First-principles data

At the r2SCAN+rVV10 level, NaMoIO6 (P21212) shows a bulk modulus of 54 GPa.

According to HSE, TaRh<sub>7</sub> (Fm-3m) has a bulk modulus of 291 GPa.

At the r²SCAN level, La<sub>3</sub>Al<sub>2</sub>O<sub>7</sub> (I4/mmm) shows a bulk modulus of 189 GPa.

At the r²SCAN level, HfMoC<sub>2</sub> (R-3m) shows a bulk modulus of 298 GPa.

At the r²SCAN level, BaZn<sub>2</sub>Al<sub>3</sub> (P6/mmm) shows a bulk modulus of 60 GPa.

According to r2SCAN+rVV10, C6H8AuCl5N4 (C2/c) has a bulk modulus of 21 GPa.

According to r²SCAN, K<sub>4</sub>Li<sub>2</sub>Ba<sub>3</sub>Mg<sub>3</sub>H<sub>18</sub> (P-3m1) has a bulk modulus of 28 GPa.

According to PET-OMat-S (machine-learned potential), GdCuAl<sub>4</sub>Ge<sub>2</sub> (R-3m) has a bulk modulus of 71 GPa.

At the GGA-PBEsol level, Rh2CuAl3 (P4/mmm) shows a bulk modulus of 180 GPa.

At the r²SCAN level, MnCo<sub>2</sub>Ni<sub>5</sub> (Fmm2) shows a bulk modulus of 200 GPa.

At the r²SCAN level, AcGaF<sub>6</sub> (R-3m) shows a bulk modulus of 111 GPa.

According to r²SCAN, SrAu<sub>3</sub>Al<sub>3</sub> (Pmmn) has a bulk modulus of 94 GPa.

At the r2SCAN+U level, Li<sub>3</sub>Cr<sub>2</sub>VO<sub>6</sub> (C2/m) shows a bulk modulus of 136 GPa.

At the PET-OMAD-S (machine-learned potential) level, In<sub>4</sub>Al<sub>2</sub>P<sub>3</sub>As<sub>3</sub> (P3m1) shows a bulk modulus of 63 GPa.

At the HSE level, TaPt<sub>3</sub> (Pmmn) (on the lattice of TaAu3) shows a bulk modulus of 149 GPa.

According to r²SCAN, BaPd<sub>4</sub>Ga<sub>6</sub> (P-6m2) has a bulk modulus of 102 GPa.

At the r²SCAN level, BaSr<sub>2</sub>F<sub>6</sub> (I4/mmm) shows a bulk modulus of 69 GPa.

According to r²SCAN, Ti<sub>3</sub>NbCo<sub>2</sub> (P4/mmm) has a bulk modulus of 152 GPa.

At the r²SCAN level, BaS<sub>4</sub>O<sub>13</sub> (C2/c) shows a bulk modulus of 22 GPa.

At the r²SCAN level, SmZnSn (P6<sub>3</sub>/mmc) shows a bulk modulus of 69 GPa.

According to r2SCAN+rVV10, Cu2BeGeTe4 (I-4) has a bulk modulus of 60 GPa.

At the r²SCAN level, Y2(CO3)3 (I213) shows a bulk modulus of 69 GPa.

At the r²SCAN level, NiPtF<sub>6</sub> (R-3) shows a bulk modulus of 50 GPa.

At the r²SCAN level, Sc6SbAs3P2 (C2/m) shows a bulk modulus of 90 GPa.

At the r2SCAN+U+rVV10 level, CrO(OH) (R3m) shows a bulk modulus of 130 GPa. Experiment gives CrO(OH) (Pmn21) a bulk modulus of 191 GPa (300 K, synchrotron X-ray diffraction to 6.2 GPa).

According to r²SCAN, Hf6NiBi2 (P-62m) has a bulk modulus of 121 GPa.

According to r²SCAN, La6N2Se3S (C2/m) has a bulk modulus of 87 GPa.

According to r²SCAN, Sc<sub>3</sub>CuZn (Cmcm) has a bulk modulus of 77 GPa.

At the GGA-PBEsol level, Pb<sub>4</sub>SSe<sub>2</sub>Te (P4/mmm) shows a bulk modulus of 52 GPa.

According to r2SCAN+U, spinel cobalt ferrite (Fd-3m) has a bulk modulus of 183 GPa. As measured, it has a bulk modulus of 185.7 GPa.

At the r²SCAN level, TaMoRh<sub>6</sub> (P-6m2) shows a bulk modulus of 292 GPa.

According to r²SCAN, Li<sub>2</sub>Sr<sub>2</sub>Mg<sub>15</sub> (R-3m) has a bulk modulus of 31 GPa.